Q: What does r2SCAN give for Zn4Ag4Sr3 (Immm)?
A: The free-carrier plasma frequency is 4.40 eV, the Fermi velocity vF (rms) is 5.82 ×10⁵ m/s, the figure of merit ρ0λ is 16.3 ×10⁻¹⁶ Ω m², the ωp,min is 4.16 eV, the maximum plasma energy ħω_p is 4.68 eV and the ρλ along the most favorable axis is 14.0 ×10⁻¹⁶ Ω m².

Task: estimate the r2SCAN result for AlIn2ScN4 (C2/m).
Answer: unit cell dimension a 10.51 Å, cell parameter along the b axis 3.175 Å, length of lattice vector c 5.505 Å, mass density 6.567 g/cc, mean distance to the closest neighbouring atom 2.178 Å and β (conventional cell) 100.1 deg

Q: What does r2SCAN give for GaZnLi2 (P-43m)?
A: The width of the transparency window above the lowest plasmon is 0.00 eV, the hyperbolic bandwidth is 0.00 eV, the CIELAB chroma C*ab is 22, the lightness L* is 62, the a* (+ red, − green) is 2 and the CIE b* is -22.

Task: estimate the HSE06 result for NiAu2GeO4 (P2/m).
Answer: magnitude of the largest Ni magnetic moment within atomic spheres 1.70 μB

Task: estimate the HSE06 + SOC result for CuHg2GaTe4 (I-42m).
Answer: effective mass of holes mh along the highest-mass direction 0.43 m_0, valence-band density-of-states effective mass 0.22 m_0 and VB effective density of states at 300 K 2.6e+18 cm^-3

Task: estimate the r2SCAN+rVV10 result for AgAlTeS (Cc).
Answer: G 18.2 GPa, Young's modulus 49.5 GPa, transverse contraction ratio 0.36, mass density 4.85 g/cc, bulk modulus 58.8 GPa and universal anisotropy factor AU 1.0

Q: What does r2SCAN+rVV10 give for CePbLiSe3 (P21/m)?
A: The dNN(Li–Se) is 2.53 Å, the dNN(Pb–Se) is 2.95 Å and the dNN(Ce–Se) is 3.02 Å.

Q: What does r2SCAN+U+rVV10 give for MoNaKBr6 (P-31c)?
A: The EFG tensor eigenvalue Vzz for K is -0.156 ×10²¹ V/m², the quadrupole asymmetry parameter for potassium is 0.00, the K NQCC (absolute value) is 0.228 MHz, the maximum potassium nuclear quadrupole resonance (NQR) frequency is 0.114 MHz, the EFG tensor eigenvalue Vzz for Na is 0.24 ×10²¹ V/m² and the quadrupole asymmetry parameter for sodium is 0.00.

Q: What does Boltzmann equation in r2SCAN give for β-NaFeO2-type lithium selenogallate?
A: The r2SCAN BTE coherent share of κ_lat at 300 K is 1.32 %, the κph anisotropy ratio (max/min, 300 K, r2SCAN-BTE) is 1.20, the lowest directional κL at 300 K (r2SCAN, phonon BTE) is 7.09 W/mK, the average phonon broadening relative to mode frequency at 300 K from the BTE with the r2SCAN functional is 1.06 % and the average κL (r2SCAN, 300 K) is 7.68 W/mK.

Task: estimate the r2SCAN+rVV10 result for AgLaBaS3 (Pnma).
Answer: calculated minimum direct band gap 1.84 eV

Task: estimate the r2SCAN result for Al3Mo (C2/m).
Answer: Mo-projected mean phonon frequency 204 1/cm and Al-projected mean phonon frequency 293 1/cm

Q: What does r2SCAN+rVV10 give for TaCu3Te3S (R3m)?
A: The elastic stiffness C11 is 85.7 GPa, the elastic stiffness C12 is 28.3 GPa, the elastic stiffness C13 is 20.1 GPa, the elastic stiffness C33 is 63.0 GPa, the elastic stiffness C44 is 24.2 GPa and the elastic stiffness C14 is 1.2 GPa.

Q: What does r2SCAN+rVV10 with HSE06 band edges give for the N_Se defect in Ga2SbSe4 (P4/nnc) (in the growth that favours it most)?
A: The formation energy (charge -1, Fermi level at VBM) is 3.11 eV.

Q: What does r2SCAN+rVV10 give for ZrHf3Se8 (R-3m)?
A: The formation energy relative to the convex hull is 9 meV/atom, the E_coh per atom is 5.51 eV per atom, the mass density is 6.70 g/cc and the formation energy with SOC is -1.541 eV per atom.

Task: estimate the r2SCAN result for a (010) slab of TaHfLaCa3O9 (P21/c).
Answer: surface energy γ 1.26 J/m^2

Task: estimate the r2SCAN result for PdLaAs2 (R-3m) (remark: doubtful: it relaxed to a cell whose proportions differ from the given one's by over 8%).
Answer: elastic-constant Debye temperature TD 138.9 K

Q: What does r2SCAN give for PbZrO3 (lead zirconium oxide) (Pbam)?
A: The electron polaron level below the CBM is 1.29 eV and the electron self-trapping energy is 0.02 eV.

Task: estimate the non-SCC DFTB (tight binding) result for SiO2 (silicon dioxide) (I41/amd) (-0.5% uniaxial strain along [100]).
Answer: volume per atom 19.0 A^3/atom
Measurements on unstrained SiO2 (P3221) find a volume of 12.57 Å³/atom (diffraction).

Task: estimate the r2SCAN+rVV10 result for ScAg2NaBr6 (R3).
Answer: effective mass of electrons 4.50 m_0

Task: estimate the r2SCAN result for VS3 (Pnnm).
Answer: maximum atomic magnetic moment μ_max 1.70 μB, saturation magnetisation μ_0M_s 0.00 T and energy of the lowest non-ferromagnetic order relative to the ferromagnetic state -16 meV per magnetic atom

Task: estimate the r2SCAN+rVV10 with HSE06 band edges result for the Bi_i defect in BiSbTe3 (R3m) (in the growth that favours it most) (remark: further charges may be stable).
Answer: formation energy (charge +1, Fermi level at VBM) 1.72 eV and formation energy (charge 0, Fermi level at VBM) 2.36 eV

Task: estimate the r2SCAN+rVV10 result for WTe3O9 (P1).
Answer: net magnetization 0.00 μB per atom

Q: What does HSE06 + SOC give for holes in Na3AlP2 (Ibam)?
A: The Seebeck coefficient at 300 K and a carrier concentration of 1e+18 cm⁻³ is 679 uV/K, the Seebeck coefficient at 300 K and a carrier concentration of 1e+19 cm⁻³ is 481 uV/K, the Seebeck coefficient at 300 K and a carrier concentration of 1e+20 cm⁻³ is 283 uV/K and the Seebeck coefficient at 300 K and a carrier concentration of 1e+21 cm⁻³ is 103 uV/K.

Task: estimate the HSE06 result for VLi3Se4 (P-43m).
Answer: calculated energy band gap 2.45 eV

Q: What does r2SCAN+rVV10 give for HgLi2Cl4 (P-42m)?
A: The dNN(Li–Cl) is 2.35 Å and the dNN(Hg–Cl) is 2.51 Å.

Q: What does r2SCAN+rVV10 with HSE06 band edges give for the hexagonal WSe2 (0001)/orthorhombic GeSe (100) interface?
A: The valence band offset (WSe2 relative to GeSe) is -0.31 eV and the conduction band offset (WSe2 relative to GeSe) is -0.23 eV.

Q: What does HSE06 give for BaLiSF (P4/nmm)?
A: The calculated energy band gap is 4.62 eV.

Task: estimate the mBEEF result for InCr2B (P63/mmc).
Answer: formation energy per atom 0.24 eV per atom

Task: estimate the r2SCAN+rVV10 result for Sn5BF13 (P21/c).
Answer: mh* (5° from a*) 10 m_0, mh* (5° from c) 25 m_0 and hole eff. mass (b direction) 37 m_0

Q: What does SOGGA give for PdCo2Se4 (P-1) (P-1 order) (remark: doubtful: it includes the strain energy of another functional's geometry)?
A: The ΔE vs. C2/m order is 12.87 meV/atom.

Task: estimate the HSE06 result for MnCuYGe2 (I-4m2) (+1.5% uniaxial strain along [110], other dimensions held).
Answer: net magnetization 0.80 μB per atom

Task: estimate the r2SCAN+rVV10 result for cubic cesium tin(IV) bromide.
Answer: elastic stiffness C11 22.7 GPa, elastic stiffness C12 11.4 GPa and elastic stiffness C44 11.3 GPa